## cubic Sc₄S₃N in Pm-3m
GGA-PBEsol results
theoretical density: 3.842 g cm⁻³
average nearest-neighbor distance: 2.502 Å
a-axis lattice constant: 5.005 Å
average distance from S to its 6 nearest neighbors: 2.502 Å
average distance from N to its 6 nearest neighbors: 2.502 Å

## CaBe2Ge2-type SrPd₂Sb₂
r²SCAN results
theoretical density: 7.70 g cm⁻³
energy relative to the most stable decomposition products: -26 meV/atom
cohesive energy: 3.85 eV atom⁻¹
DOS at the Fermi level: 0.41 per eV per atom

## trigonal Li₂Y₂HgTeSe₄ in P3m1
r2SCAN+D4 results
atomic volume: 25 A^3/atom

## Na4CrSeBr3 in P4/nmm
r²SCAN results
net magnetic moment μ: 0.0 μ_B/atom

## RbKSe in Pnma
r2SCAN+rVV10 results
net magnetic moment μ: 0.0 μ_B/atom

## PbFCl-type praseodymium oxychloride in P4/nmm
HSE06 results
remark: 4f levels left out
calculated band gap Eg: 6.0 eV

## cubic K₃AgBr₄ in Pm-3m
r²SCAN results
calculated band gap Eg: 2.0 eV

## pyrite-type platinum diantimonide in Pa-3
PET-MAD-S 1.6 (machine-learned potential) results
lowest optical-branch frequency at the BZ center (negative for an imaginary mode): 68.37 cm^-1

## B2 CoAl in Pm-3m
MACE-MPA-0 (machine-learned potential) results
E_form: -0.6 eV atom⁻¹
expt.: formation enthalpy = -108.4 kJ/mol (B2)

## orthorhombic TiTaW₂ in Cmm2
GGA-PBEsol results
lowest optical-branch frequency at the BZ center (negative for an imaginary mode): 77.51 cm^-1
electron-phonon coupling constant λ: 1.062
electron mean free path at room temperature: 3.563 nm

## HfRuPtSi2 in I-4m2
r²SCAN results
basal-plane ρλ: 16.71 10⁻¹⁶ Ω m²
ρ × λ parallel to the c axis: 9.686 10⁻¹⁶ Ω m²
ν_VRH: 0.303
aggregate compressional wave velocity VP: 5.464 km/s
transverse elastic wave velocity in the polycrystal: 2.903 km/s
elastic Debye temperature θD: 388.3 K

## cubic V₄Cr₃Sn in Im-3m
GGA-PBE results
E_form: 0.1 eV atom⁻¹

## zinc-blende GaAs in F-43m
GGA-PBEsol results
atomic volume: 23 A^3/atom
expt.: volume = 22.59 Å³/atom (diffraction)

## hexagonal PrPt₂B in P6₂22
r²SCAN results
theoretical density: 12.95 g cm⁻³
energy relative to the most stable decomposition products: -57 meV/atom
DOS at the Fermi level: 0.26 per eV per atom

## tetragonal CoBe₁₂ in I4/mmm
GGA-PBE results
theoretical density: 2.65 g cm⁻³
energy relative to the most stable decomposition products: 49 meV/atom
cohesive energy: 3.87 eV atom⁻¹
DOS at the Fermi level: 0.16 per eV per atom
expt.: density = 2.493 g/cm³ (X-ray density)

## cubic CsK₂P in Fm-3m
GGA-PBEsol results
Hill-averaged shear modulus GH: 8.80 GPa
polycrystalline Young's modulus (Hill): 22.59 GPa
C11: 26.52 GPa
C12: 12.72 GPa
C44: 10.36 GPa